Calculated properties

r2SCAN+U+rVV10 gives Ti2NbCl6 [P-31m] a ρ of 3.28 g cm⁻³.
PBEsol predicts that ordered Rb0.75K0.25F [Pm-3m, no. 221] has an atomic volume of 21.3 Å³ per atom.
a test of r2SCAN+U's magnetic order (no splitting calculated) predicts that MgMnO3 [R3c, no. 161] has an average altermagnetic splitting ⟨ΔE⟩ from HSE06 of 0.000 eV.
r2SCAN+rVV10, for the best-conducting or the mean polarisation gives BaCu5AgP2 [P4/mmm, no. 123] an Epl of the lowest plasmon mode (best-conducting or average polarization) of 12.43 eV.
r²SCAN gives CaScRh2(210) surface [Fm-3m, no. 225] a workfunction of 3.20 eV.
r²SCAN gives fcc Cu (under 4.5 GPa) a resistivity ρ at 300 K of 1.6 micro-ohm cm. Measurements on Cu (fcc, Fm-3m) at ambient pressure find a resistivity of 1.71 μΩ cm (300 K).
GFN1-xTB (tight binding) gives Co3NiGeSi3 [R3] a modulus of rigidity (Hill average) of 60.20 GPa, an aggregate Young's modulus Y (VRH) of 161.0 GPa, a single-crystal elastic constant C11 of 257.9 GPa, a single-crystal elastic constant C12 of 125.8 GPa, a single-crystal elastic constant C13 of 130.4 GPa and a single-crystal elastic constant C33 of 203.1 GPa.
PET-MAD-S 1.6 (machine-learned potential) gives zinc-blende ZnS [F-43m, no. 216] (sheared by +2.25% between the [001] and [110] axes) a lowest q = 0 optical phonon frequency ν_opt (minus sign if imaginary) of 274.6 1/cm.
Stillinger-Weber (force field) predicts that zinc-blende CdTe [F-43m, no. 216] has an atomic volume of 34.4 Å³ per atom. In experiments on it, the volume is 34.01 Å³/atom (diffraction).
r²SCAN gives Na [C2/m] a resistivity ρ at 300 K of 3.0 micro-ohm cm. Experimentally, Na (Im-3m) has a resistivity of 4.69 μΩ cm (298 K, conductivity).
r²SCAN predicts that NiRu2Al [F-43m, no. 216] has an atomic volume of 12.9 Å³ per atom.
G0W0 with the Bethe-Salpeter equation (from r2SCAN) predicts that LiCa2IO6 [R-3] (remark: estimated for the indirect exciton, with the direct one at 4.74 eV) has a theoretical optical band gap (G0W0-BSE) of 4.58 eV.
r²SCAN gives Cu2WSe4 [I-42m] an optical dielectric constant calculated with r2SCAN of 6.60.
PBE gives Na3TaTe4 [P-42_1c, no. 114] a net spin moment of 0.00 μ_B/atom.
r²SCAN gives K2O [Pnma, no. 62] a ΔHf of -1.14 eV per atom. Experiment gives K2O (Fm-3m) a formation enthalpy of -361.5 kJ/mol (298 K).
r²SCAN predicts that MgCu2Al [P3m1, no. 156] has a net spin moment of 0.00 μ_B/atom.
G0W0 from r2SCAN predicts that ZnNH [Cc] has a theoretical difference between the direct and fundamental G0W0 band gaps without excitonic effects of 0.00 eV.
r²SCAN predicts that Sr3Ru2O7F2 [P2/c, no. 13] has a ΔHf of -2.43 eV per atom.
HSE06 predicts that AgCdBr3 [R3c, no. 161] has a net spin moment of 0.00 μ_B/atom.
PET-OMat, harmonic (on a structure that the potential relaxed and DFT didn't) gives Lu5YCr2O12 [P1] (element: Cr) a lowest Γ-point optical phonon frequency from a machine-learned potential (negative if imaginary) of 94 1/cm, a highest Γ-point phonon frequency without LO-TO splitting (machine-learning potential) of 629 1/cm, a lowest vibrational wavenumber among modes that double the unit cell (machine-learned force field, negative when imaginary) of 63 1/cm, an imaginary soft-mode frequency from an ML potential (most negative value, 0 if none) of 0 1/cm, a MLIP maximum phonon frequency of 648 1/cm and a ⟨ωph⟩ (ML potential) of 329 1/cm.
an independent-particle absorption spectrum (r2SCAN, shifted to HSE06's gap) gives CaTa2O6 [P-31m, no. 162] (gap: HSE06, wavelength: 589, thickness: 500) a theoretical offset of the absorption edge above Eg of 0.05 eV, a refractive index at 589 nm of 2.02 and a 589 nm birefringence of 0.146.
r²SCAN gives Rb2SrSb2O7 [I4/mmm, no. 139] a ΔHf of -1.99 eV per atom.
PBE0 gives CaAl2Si2O8 [P-3c1, no. 165] a theoretical smallest direct band-gap energy Eg,dir of 7.39 eV and a ρ of 2.76 g cm⁻³. Measurements on CaAl2Si2O8 (anorthite, triclinic, P-1) find a density of 2.76 g/cm³.
PBEsol gives w-BN [P6_3mc, no. 186] (sheared by +0.75% between the [11-20] and [0001] axes) a mean NN distance of 1.557 Å, a min. B–1NN distance of 1.557 Å and a largest B–ligand distance in the first coordination shell of 1.575 Å.